Experimentally, EuSe (Fm-3m) has a volume of 29.66 Å³/atom (diffraction).
Task: estimate the r2SCAN+rVV10 result for rock salt EuSe [Fm3̄m, no. 225].
Answer: average volume per atom 28.1 Å³ per atom

Experimentally, CuGaS2 (I-42d) has a volume of 18.72 Å³/atom (diffraction).
Q: What does GGA-PBE give for chalcopyrite CuGaS₂?
A: The average volume per atom is 19.5 Å³ per atom.

Task: estimate the r²SCAN result for SrCrO₂ [P4/mmm, no. 123].
Answer: average volume per atom 13.5 Å³ per atom

Q: What does r²SCAN give for LiFe₃As₂ [P4mm, no. 99]?
A: The average volume per atom is 13.7 Å³ per atom.